{"compound": "wurtzite boron nitride", "system": "ε_biax = +0.8% in the (112̄0) plane", "method": "GLLB-SC", "hole effective mass m_h* harmonically averaged over directions [m_e]": 1.235}
{"compound": "Li₄BeN₂", "space_group": "R3̄m", "method": "DFT (PBE)", "density [g/cc]": 1.63, "decomposition energy (negative if stable) [meV/atom]": -9, "crystal binding energy relative to isolated atoms [eV/atom]": 3.56}
{"compound": "Lu₃Ag₃Sn₂Se₈", "space_group": "R3̄m", "method": "r2SCAN+rVV10", "density [g/cc]": 7.46, "decomposition energy (negative if stable) [meV/atom]": 54, "crystal binding energy relative to isolated atoms [eV/atom]": 4.33}
{"compound": "CuPt-ordered InAlP2", "space_group": "R3m", "method": "PBE+D3(BJ)", "calculated bandgap energy [eV]": 1.35, "experimental value": "Al0.5In0.5P (alloy, F-43m): smallest direct gap 2.69 eV (film, 5 K)"}
{"compound": "cuprite (cuprous oxide)", "system": "16 GPa", "method": "GW (G0W0@PBE)", "calculated minimum direct energy gap [eV]": 0.619, "experimental value": "Cu2O (cuprite, Pn-3m) at ambient pressure: band gap 2.1 eV"}
{"compound": "RbLaO₂", "space_group": "R3̄m", "method": "r2SCAN meta-GGA", "E_f [eV/atom]": -2.84}
{"compound": "LaPdGe", "space_group": "Pnma", "method": "r2SCAN meta-GGA", "density [g/cc]": 7.94, "decomposition energy (negative if stable) [meV/atom]": 50, "crystal binding energy relative to isolated atoms [eV/atom]": 4.94, "electronic DOS g(E_F) [per eV per atom]": 0.90}
{"compound": "Gd₂ONF", "space_group": "P3m1", "method": "r2SCAN meta-GGA", "maximum local magnetic moment [Bohr magnetons]": 6.87, "magnetic polarization J [T]": 0.00, "energy of the lowest non-ferromagnetic order relative to the ferromagnetic state [meV per magnetic atom]": -4}
{"compound": "GaSBr", "space_group": "Pmmn", "system": "2D slab, 1 layer thick", "method": "DFT-LDA", "energy of cleavage [J m⁻²]": 0.27}
{"compound": "Ru3Ir5P4", "space_group": "P-43m", "method": "r2SCAN meta-GGA", "majority-minus-minority spin polarisation of the current [%]": 0.0}
{"compound": "RbGeTaS5", "space_group": "P-1", "method": "r2SCAN+rVV10", "magnetic moment per atom [μB/atom]": 0.00}
{"compound": "LaMg₃Sb₃", "space_group": "R3̄", "method": "r2SCAN+rVV10", "density [g/cc]": 4.44, "decomposition energy (negative if stable) [meV/atom]": 0, "crystal binding energy relative to isolated atoms [eV/atom]": 3.37}
{"compound": "BaAuGe", "space_group": "Imm2", "method": "r2SCAN meta-GGA", "magnetic moment per atom [μB/atom]": 0.00}
{"compound": "Mg₃In₂", "space_group": "R3̄m", "method": "PET-OMAD-S (machine-learned potential)", "single-crystal elastic constant C11 [GPa]": 52.54, "single-crystal elastic constant C12 [GPa]": 34.11, "single-crystal elastic constant C13 [GPa]": 28.04, "single-crystal elastic constant C33 [GPa]": 63.61, "single-crystal elastic constant C44 [GPa]": -0.15}
{"compound": "SrB₂C₂", "space_group": "I4/mcm", "method": "r2SCAN meta-GGA", "calculated bandgap energy [eV]": 0.56}
{"compound": "RbScF4", "space_group": "P4/mmm", "method": "r2SCAN+rVV10", "effective electron mass m_n* in the direction of lowest mass [m_e]": 1.14, "electron density-of-states effective mass [m_e]": 3.70, "CB to CB+1 separation ΔE at the CBM k-point [eV]": 0.42, "closest approach in energy of the next band to the lowest conduction band in the vicinity of the CBM [eV]": 0.42, "m_h* along the lightest direction [m_e]": 0.62, "m*_DOS,h [m_e]": 8.84}
{"compound": "TiAlN₂", "space_group": "P4/mmm", "method": "r2SCAN meta-GGA", "density of states within about 0.2 eV of the Fermi energy [states/eV per atom]": 0.260, "average Fermi velocity [10⁵ m/s]": 6.557}
{"compound": "Li₂CrO₃", "space_group": "C2/c", "system": "gap: own, wavelength: 589, thickness: 500", "method": "r2SCAN+U with independent particles and r2SCAN+U's gap, at long wavelengths", "index of refraction n(λ → ∞) at the independent-particle level": 2.09, "Δn(ω→0) in the IPA": 0.253}
{"compound": "ScAuGe", "space_group": "P6₃mc", "method": "DFT-LDA", "remark": "doubtful", "density of states within about 0.2 eV of the Fermi energy [states/eV per atom]": 0.186}
{"compound": "K₃MnSe₄", "space_group": "I4̄3m", "method": "r2SCAN meta-GGA", "maximum local magnetic moment [Bohr magnetons]": 2.28, "magnetic polarization J [T]": 0.00, "energy of the lowest non-ferromagnetic order relative to the ferromagnetic state [meV per magnetic atom]": -12}
{"compound": "Ti", "space_group": "P6/mmm", "system": "at 6 GPa", "method": "DFT (PBEsol)", "volumetric strain [%]": -4.537}
{"compound": "Ni₃Al₂Ge", "space_group": "Cmcm", "system": "Hᵢ defect", "method": "r2SCAN meta-GGA", "single-atom hydrogen binding energy in the host [eV]": -0.92, "effective volume of one added hydrogen atom [Å³]": 3.8, "M_tot(host cell + one H atom) − M_tot(host cell) [Bohr magnetons]": 0.00}
{"compound": "rocksalt barium telluride", "method": "r2SCAN meta-GGA", "mean atomic volume [Å3/atom]": 44.0, "experimental value": "volume 42.62 Å³/atom (diffraction)"}
{"compound": "HfPtP", "space_group": "P6̄m2", "method": "a learned potential, on a structure that the potential relaxed and DFT didn't", "V_MLIP (MLIP-relaxed geometry, not DFT-relaxed) [Å3/atom]": 16.33, "formation energy from a machine-learning potential on its own relaxed structure without DFT relaxation [eV/atom]": -1.093, "MLIP energy above competing phases (MLIP-relaxed structure, no DFT relaxation) [meV/atom]": 121}